DFT results

Crystal & Space group & System & Theory & Average volume per atom [Å³ per atom] & experiment \\
\hline
AuH2Ra & I4/mcm, tetragonal & - & r2SCAN & 19.0 & - \\
AuO2Rb & Cmcm, orthorhombic & - & r2SCAN & 21.6 & volume 20.89 Å³/atom (diffraction) \\
AlB2-type titanium diboride & - & ε_biax = -3% in the (0001) plane & PBEsol & 8.0 & unstrained TiB2 (P6/mmm): volume 8.59 Å³/atom (diffraction) \\
Be3Co2Si & C2, monoclinic & - & r2SCAN & 9.0 & - \\
Na3LiIrO4 & P-1 & - & r2SCAN & 13.0 & - \\
B4BaN4Te & P21/m, monoclinic & - & r2SCAN+rVV10 & 15.1 & - \\
hafnium dioxide (HfO2) & P42/nmc, tetragonal & - & HSE06 & 11.1 & HfO2 (P21/c): volume 11.53 Å³/atom (diffraction) \\
C5GeSi4 & I-4m2, tetragonal & uniaxial strain ε = -1.2% along [110] & r2SCAN+D3(BJ) & 10.5 & - \\
zinc-blende CdTe & F-43m & +2.25% biaxial strain in the (111) plane & PET-OMat-S+D3(BJ) (machine-learned potential) & 35.6 & unstrained CdTe (F-43m): volume 34.01 Å³/atom (diffraction) \\
PbHfO4 & I41/a & - & r2SCAN+rVV10 & 11.9 & - \\
GeHoPd5 & P4/mmm, tetragonal & - & r2SCAN & 16.9 & - \\
actinium oxybromide (AcOBr) & P4/nmm, tetragonal & - & HSE06 & 23.4 & volume 22.62 Å³/atom (diffraction) \\
L10 PtZn & P4/mmm & at 7.5 GPa & r2SCAN & 13.7 & PtZn (P4/mmm) at ambient pressure: volume 14.40 Å³/atom (diffraction) \\
CoFeNiPt & Pmm2, orthorhombic & uniaxial strain ε = +0.8% along [010] & vdW-DF-C09 & 12.0 & - \\
InGaSiO4 & P63 & no spin & r2SCAN & 15.5 & - \\
C4MoOsU2 & Pmn21, orthorhombic & - & r2SCAN & 12.5 & - \\
face-centered cubic rhenium & - & - & SevenNet-l3i5 (machine-learned potential) & 15.1 & Re (P63/mmc): volume 14.71 Å³/atom (diffraction) \\
double perovskite barium zinc tungstate & - & pressure: 8 GPa & PBEsol & 12.6 & Ba2ZnWO6 (Fm-3m) at ambient pressure: volume 13.37 Å³/atom (diffraction) \\
rock-salt LiCl & Fm-3m & - & PET-OMAD-S (machine-learned potential) & 16.2 & volume 17.00 Å³/atom (diffraction) \\
A15 AuV3 & - & - & PBEsol & 13.9 & AuV3 (Pm-3m): volume 15.57 Å³/atom (diffraction) \\
NbO6SnSr2 & P4/mmm, tetragonal & pressure: 2 GPa & PBEsol & 13.2 & - \\
calcium acetylide-I & I4/mmm, tetragonal & uniaxial strain ε = -3% along [110] & PBEsol+D3 & 15.0 & unstrained CaC2 (P-1): volume 16.32 Å³/atom (diffraction) \\
caesium bismuthide (Cs3Bi) & Fm-3m, cubic & - & r2SCAN & 51.5 & - \\
RbI3 & C2/m & - & rev-vdW-DF2 & 45.0 & - \\
cadmium tetraiodomercurate(II) (HgCdI4) & Pban, orthorhombic & - & vdW-DF-cx & 39.9 & - \\
B8 barium monoxide & - & - & r2SCAN+rVV10 & 20.2 & - \\
alpha-tantalum metal & - & ε_biax = -0.5% in the (001) plane & PBEsol & 17.6 & unstrained Ta (Im-3m): volume 18.01 Å³/atom (diffraction) \\
6H-carborundum & - & initial structure: P63mc, variant 1 & GFN1-xTB (tight binding) & 11.3 & volume 10.36 Å³/atom (6-layer polytype, diffraction) \\
MnS2V & P63mc, hexagonal & - & r2SCAN & 16.6 & - \\
FeNb2Tc3 & P4/mmm, tetragonal & - & r2SCAN & 15.2 & - \\
bismuth telluride iodide (BiTeI) & C2/m, monoclinic & - & r2SCAN+D4 & 38.0 & - \\
ZB gallium(III) arsenide & - & ε_biax = -3% in the (001) plane & PET-MAD-S 1.6 (machine-learned potential) & 22.0 & unstrained GaAs (F-43m): volume 22.59 Å³/atom (diffraction) \\